Simulation summary

Formula & Symmetry & Case & Theory & Remark & Result & experiment \\
\hline
Be$_{4}$As$_{2}$S & P3m1 & - & r2SCAN+rVV10 & - & volume 14.7 Å^3/atom & - \\
SrMg$_{2}$Sb$_{2}$ & P$\bar{3}$m1 & self-trapped electron & r2SCAN+rVV10 & no self-trapped carrier was found & stabilisation energy of the self-trapped state 0.00 eV & - \\
MgThN2 & Imma & - & DD-RSH-CAM with spin-orbit coupling & - & theoretical bandgap 2.02 eV & - \\
Ti$_{6}$RuBi & Pm$\bar{3}$ & at 6 GPa & rMS-RPBEl & doubtful: the average over energy may be far from the value at the Fermi level itself, and can even change the other way & electronic DOS in a window of about ±0.2 eV centered on the Fermi energy 1.286 states/eV per atom & - \\
(NH$_{4}$)$_{2}$Cu$_{3}$(PO$_{3}$F)$_{4}$ & P2$_{1}$/c & - & r2SCAN+U+rVV10 & - & ΔE$_{hull}$ 0.0 meV atom⁻¹; mass per unit volume 3.12 g/cm³ & - \\
Cd$_{2}$Sn$_{2}$AsP$_{3}$ & C2 & - & r2SCAN+rVV10 and r2SCAN & - & stiffness matrix element C$_{44}$ 39.3 GPa; stiffness matrix element C$_{55}$ 26.1 GPa; stiffness matrix element C$_{66}$ 40.7 GPa; stiffness matrix element C$_{15}$ -11.4 GPa; stiffness matrix element C$_{25}$ 0.4 GPa; stiffness matrix element C$_{35}$ 9.8 GPa & - \\
Tl$_{2}$PdICl$_{3}$ & Amm2 & - & r2SCAN+rVV10 & - & Pd–Cl nearest-neighbor distance 2.31 Å; Pd–I nearest-neighbor distance 2.59 Å; Tl–Cl nearest-neighbor distance 3.23 Å & - \\
A15 trichromium silicide & - & - & OFR2 & - & isotropic shear modulus 169 GPa; Young's modulus of a randomly oriented polycrystal 418 GPa; aggregate Poisson's ratio 0.241; elastic stiffness constant C$_{11}$ 527 GPa; elastic stiffness constant C$_{12}$ 140 GPa; elastic stiffness constant C$_{13}$ 140 GPa & shear modulus 137 GPa, Young's modulus 351 GPa, Poisson's ratio 0.286, C11 416 GPa, C12 98.7 GPa \\
DyMoO$_{4}$Cl & C2/m & - & r2SCAN & - & stiffness matrix element C$_{11}$ 154 GPa; stiffness matrix element C$_{12}$ 44.0 GPa; stiffness matrix element C$_{13}$ 69.0 GPa; stiffness matrix element C$_{22}$ 166 GPa; stiffness matrix element C$_{23}$ 29.4 GPa; stiffness matrix element C$_{33}$ 131 GPa & - \\
(001)-oriented Cu$_{2}$AuPS$_{4}$ surface & I$\bar{4}$2m & a half layer of Cu termination above 2 S & r2SCAN & - & theoretical band gap at the surface 1.07 eV & - \\
TiNbWAl & P4mm & - & BEEF-vdW & - & enthalpy of formation -0.22 eV atom⁻¹ & - \\
ordered Cs$_{0.25}$Rb$_{0.75}$Hg & P1 & - & PBEsol & - & enthalpy of formation -0.21 eV atom⁻¹ & - \\